Simulation summary

With DFT (r2SCAN), we obtain for Ca3Rh7Ga2 (space group R-3m) a formation energy from the elements of -0.58 eV atom⁻¹.

Calculations on V2O3F3 (space group P1) with r²SCAN+U yield a formation energy from the elements of -2.65 eV atom⁻¹.

With r²SCAN+rVV10, we obtain for hydrazine bisborane (space group Pc) a formation energy from the elements of -0.36 eV atom⁻¹.

Calculations on La4Hf3O12 (space group R-3) with DFT (r2SCAN) yield a formation energy from the elements of -3.79 eV atom⁻¹.

With r²SCAN+rVV10, we obtain for BiGaV2S6 (space group P2_1/m) a formation energy from the elements of -0.92 eV atom⁻¹.

Calculations on GdCuCd7Zn7Te8Se8 (space group Cm) with r²SCAN+rVV10 yield a formation energy from the elements of -0.68 eV atom⁻¹.

With DFT (r2SCAN), we obtain for ZrMnFe (space group Cmcm) a formation energy from the elements of -0.12 eV atom⁻¹.

Calculations on NaPbF3 (space group Pna2_1) with DFT (r2SCAN) yield a formation energy from the elements of -2.70 eV atom⁻¹.

With DFT (r2SCAN), we obtain for Pd8GaGe2 (space group C2/m) a formation energy from the elements of -0.47 eV atom⁻¹.

With r²SCAN+U+rVV10, we obtain for Tl2VBr4 (space group Pbam) a formation energy from the elements of -1.04 eV atom⁻¹.

Calculations on hexagonal lanthanum oxysulfide (space group P-3m1) with DFT (PBEsol) yield a formation energy from the elements of -3.22 eV atom⁻¹. Experimentally, it has a formation enthalpy of -1724 kJ/mol (powder, average of compiled experimental values).

Calculations on Cs2UAsSe6 (space group P-3m1) with r²SCAN+rVV10 yield a formation energy from the elements of -0.95 eV atom⁻¹.

Calculations on Fe5Co2Pt (space group I-4m2) with DFT (PBEsol) (remark: doubtful: the cells may differ in a second way, such as a distortion that only some of them made, so their differences needn't come from the stated change) yield a formation energy from the elements of -0.01 eV atom⁻¹.

Calculations on Ta4ZnSi (space group P4/mcc) with DFT (r2SCAN) yield a formation energy from the elements of -0.34 eV atom⁻¹.

With DFT (r2SCAN), we obtain for W2Ru6B (space group Fm-3m) a formation energy from the elements of -0.11 eV atom⁻¹.

With DFT (r2SCAN), we obtain for Gd8Bi2O15 (space group P-3m1) a formation energy from the elements of -3.18 eV atom⁻¹.

Calculations on Mg2Zr3TiC2 (space group P3m1) with DFT (r2SCAN) yield a formation energy from the elements of -0.51 eV atom⁻¹.

With PET-OMAD-S (machine-learned potential), we obtain for BaCaHg2As2 (space group P-3m1) a formation energy from the elements of -0.67 eV atom⁻¹.

Calculations on MgCuAs (space group Pnma) with DFT (r2SCAN) yield a formation energy from the elements of -0.43 eV atom⁻¹.

Calculations on In3Al3P5Sb (space group P3m1) with hybrid DFT (HSE06) (remark: doubtful: it includes the strain energy of another functional's geometry) yield a formation energy from the elements of -0.40 eV atom⁻¹.

With DFT (r2SCAN), we obtain for Ba2Au5Ge2 (space group P4/mmm) a formation energy from the elements of -0.51 eV atom⁻¹.

With hybrid DFT (HSE06), we obtain for CeSnO4 (space group P4/nmm) (superlattice, 2/2 stacking) a formation energy from the elements of -2.45 eV atom⁻¹.

With r²SCAN+rVV10, we obtain for Tl2In2SnI6 (space group C2/m) a formation energy from the elements of -0.55 eV atom⁻¹.

Calculations on niobium ditelluride (space group Cmc2_1) with optB86b-vdW yield a formation energy from the elements of -0.46 eV atom⁻¹.